Calculated properties

Compound & Symmetry & System & experimental value & Method & Remark & Result \\
\hline
sodium bismuth chromium fluoride Na$_{2}$BiCrF$_{8}$ & Cmmm & - & - & r2SCAN+U & - & electron DOS mass m$_{de}$ 3.6 m0; effective density of states in the conduction band at 300 K 1.7e+20 cm^-3; CB1–CB2 separation within the CBM spin channel 1.09 eV; spin splitting between the conduction band edges 0.50 eV; effective hole mass 45 m0; hole density-of-states effective mass 16 m0 \\
C14H8N2S2 & P21/c & - & - & r2SCAN+rVV10 & - & elastic stiffness constant C$_{44}$ 11.0 GPa; elastic stiffness constant C$_{55}$ 5.4 GPa; elastic stiffness constant C$_{66}$ 13.9 GPa; elastic stiffness constant C$_{15}$ -0.5 GPa; elastic stiffness constant C$_{25}$ 3.1 GPa; elastic stiffness constant C$_{35}$ -2.6 GPa \\
barium aluminum sulfide Ba$_{3}$AlS$_{5}$ & I4/mcm & - & - & r2SCAN+rVV10 & - & nearest-neighbour Al–S distance 2.23 Å; nearest-neighbour Ba–S distance 3.06 Å \\
tetragonal CdSnAs$_{2}$(110)/chalcopyrite AgAlTe$_{2}$(110) junction & - & - & - & HSE06 & not checked against measurements & valence band offset E$_{v}$(CdSnAs$_{2}$) − E$_{v}$(AgAlTe$_{2}$) 0.25 eV; conduction band offset E$_{c}$(CdSnAs$_{2}$) − E$_{c}$(AgAlTe$_{2}$) -1.53 eV \\
orthorhombic Si$_{2}$CN$_{4}$(100)/cubic PbTe(100) junction & - & - & - & r2SCAN+rVV10 with HSE06 band edges & - & valence band offset E$_{v}$(Si$_{2}$CN$_{4}$) − E$_{v}$(PbTe) -1.81 eV; conduction band offset E$_{c}$(Si$_{2}$CN$_{4}$) − E$_{c}$(PbTe) 3.58 eV \\
amorphous In$_{2}$O$_{3}$-SnO$_{2}$-ZnO (16.7 mol% ZnO and 14.1 mol% SnO$_{2}$, balance In$_{2}$O$_{3}$) & - & - & - & r2SCAN+rVV10 & a learned potential made the glass & harmonic vibrational heat capacity per unit mass at 100 K 0.168 kJ/(kg K); harmonic vibrational heat capacity per unit mass at 150 K 0.243 kJ/(kg K); harmonic vibrational heat capacity per unit mass at 200 K 0.300 kJ/(kg K); harmonic vibrational heat capacity per unit mass at 250 K 0.340 kJ/(kg K); harmonic vibrational heat capacity per unit mass at 300 K 0.369 kJ/(kg K); harmonic vibrational heat capacity per unit mass at 400 K 0.404 kJ/(kg K) \\
Hg$_{3}$TeS$_{2}$ & Fdd2 & - & - & Boltzmann equation in r2SCAN+rVV10 & - & mean relative spectral width of the phonon modes at 300 K from Boltzmann transport theory at the r²SCAN level 19.05 % \\
IrCo2AgAl4 & R-3m & - & - & r²SCAN & - & calculated band gap E$_{g}$ 0.0 eV \\
magnesium mercury selenide Mg$_{3}$Hg$_{4}$Se$_{7}$ & R3m & R3m-ordered, unlike-pair fraction 29% & - & r²SCAN & - & average volume per atom 28 A^3/atom \\
struvite-type KMgAsO$_{4}$·6H$_{2}$O & - & - & - & r2SCAN+rVV10 & - & density ρ 2.14 g/cm^3 \\
ThZn$_{4}$ intermetallic & I4/mmm & - & - & r²SCAN & - & elastic stiffness constant C$_{11}$ 177 GPa; elastic stiffness constant C$_{12}$ 43.5 GPa; elastic stiffness constant C$_{13}$ 76.8 GPa; elastic stiffness constant C$_{33}$ 132 GPa; elastic stiffness constant C$_{44}$ 66.6 GPa; elastic stiffness constant C$_{66}$ 46.7 GPa \\
La$_{8}$RuSn$_{2}$ intermetallic & C2/m & - & - & r²SCAN & - & occupation n_5s per Sn atom 1.3; centre of gravity of the occupied Sn 5s states with respect to the Fermi energy -7.25 eV; occupation n_5p per Sn atom 2.8; centre of gravity of the occupied Sn 5p states with respect to the Fermi energy -2.03 eV \\
trigonal GeO$_{2}$(10-10) on a monolayer WSe$_{2}$ substrate & - & - & - & r2SCAN+rVV10 & an idealized interface; this method failed its lab check & inverse interfacial capacitance density in the optical limit 10.2 m²/F; clamped-ion EOT penalty 3.5 Å \\
WSi3 & Fddd & - & - & r²SCAN & - & calculated E$_{g}$ (direct) 0.27 eV \\
strontium rhodium bismuth antimonide Sr$_{2}$Rh$_{4}$Bi$_{3}$Sb & P-4m2 & - & - & r²SCAN & - & net spin moment 0.0 μB/atom \\
Pb6HgTe7 & I4/mmm & - & - & HSE06 & - & average volume per atom 34 A^3/atom \\
SrCd2Sb2 & P-3m1 & on the r2SCAN+rVV10 structure & - & G0W0 from r2SCAN & - & calculated E$_{g}$ (direct) 0.73 eV \\
Ba6ScTaTc4O18 & P63mc & - & - & r²SCAN & - & density ρ 7.02 g/cm^3; atomisation energy per atom 6.12 eV/atom \\
Sr$_{2}$MgAg$_{3}$ intermetallic & Fmmm & - & - & r²SCAN & - & interband ε$_{2}$ at 0.5 eV 37; interband ε$_{2}$ at 0.75 eV 15; interband ε$_{2}$ at 1 eV 13; interband ε$_{2}$ at 1.25 eV 20; interband ε$_{2}$ at 1.5 eV 15; interband ε$_{2}$ at 2 eV 10 \\
LaCu4Si2 & Cmmm & - & - & r²SCAN & - & average volume per atom 16 A^3/atom \\
barium lanthanum sulfide BaLaS$_{2}$ & R-3m & - & - & r2SCAN+rVV10 & - & ρλ figure of merit along the worst transport axis 21.1 ×10⁻¹⁶ Ω m² \\
samarium sulfide SmS & Fm-3m & temperature: 300 & volume 23.15 Å³/atom (diffraction) & self-consistent phonons (a learned potential corrected by r2SCAN, on DFT's structure as the potential relaxed it when warm) & - & static frequency of the softest supercell mode at 300 K from SCPH with an r2SCAN-corrected MLIP 32 cm-1; lowest static phonon frequency among unit-cell-doubling modes at 300 K from SCPH using an r²SCAN-corrected interatomic potential 80 cm-1; static ω(Γ) of the lowest optical branch at T = 300 K (SCPH, ML potential corrected to r2SCAN) 263 cm-1; SCPH anharmonicity parameter σ at T = 300 K with quantum nuclear motion, using an interatomic potential corrected to the r2SCAN level 0.20; SCPH volume V at T = 300 K with an interatomic potential corrected to the r2SCAN level 22.88 A^3/atom; vibrational free energy at 300 K from SCPH with an r2SCAN-corrected potential -21.0 meV per atom \\
(10-16)-oriented Ca$_{4}$CuAsS$_{3}$ surface & P6$_{3}$/mmc & - & - & r²SCAN & - & surface energy per unit area 1.0 J/m² \\
manganese iron tungsten oxide Mn$_{2}$FeWO$_{6}$ & P1 & - & - & r2SCAN+U & - & average Bader volume per Mn atom 10.2 Å^3; average Bader volume per Fe atom 9.6 Å^3; average Bader volume per W atom 8.6 Å^3; average Bader volume per O atom 12.4 Å^3 \\
Sb3O4F & P2/c & - & - & r²SCAN & - & electron DOS mass m$_{de}$ 1.6 m0; effective density of states in the conduction band at 300 K 5.1e+19 cm^-3; energy of the next conduction band above the lowest one 0.24 eV; effective hole mass 3.0 m0; hole density-of-states effective mass 3.6 m0; 300 K effective density of valence-band states N$_{V}$ 1.7e+20 cm^-3 \\
Ag$_{4}$Cu$_{3}$Al intermetallic & I4/mmm & at the lattice parameters of Pt$_{4}$Cu$_{3}$Al & - & HSE06 & - & calculated band gap E$_{g}$ 0.0 eV \\
wurtzite AlN & P63mc & Ca on Al's site next to Ca on Al's site & - & HSE06 & - & E$_{b}$ for Fermi energy at the valence band edge (positive if bound) -0.11 eV; E$_{b}$ for Fermi energy at mid-gap (positive if bound) -0.64 eV; E$_{b}$ for Fermi energy at the conduction band edge (positive if bound) -0.64 eV; E$_{b}$ for neutral defects (positive if bound) 0.17 eV \\
AgAlP$_{2}$O$_{7}$ & P2$_{1}$/c & - & - & r²SCAN & - & elastic stiffness constant C$_{44}$ 74.4 GPa; elastic stiffness constant C$_{55}$ 48.7 GPa; elastic stiffness constant C$_{66}$ 60.1 GPa; elastic stiffness constant C$_{15}$ -6.4 GPa; elastic stiffness constant C$_{25}$ -16.0 GPa; elastic stiffness constant C$_{35}$ 5.8 GPa \\
Fd-3m ZrMo2(111) on P-3m1 Ta2C(0001) & - & - & - & r2SCAN+rVV10 & - & work of interfacial separation 6.31 J/m²; shortest distance across the interface 2.80 Å; interfacial contact potential -0.33 eV \\
LaTaSi3 & P63/mmc & - & - & r²SCAN & - & net spin moment 0.0 μB/atom \\
lanthanum cobalt nitride LaCoN$_{3}$ & P4bm & - & - & r²SCAN & - & E$_{form}$ -0.1 eV/atom \\
yttrium niobium oxide Y$_{5}$Nb$_{2}$O$_{12}$ & C2/m & - & - & r²SCAN & - & bulk elastic modulus 161 GPa \\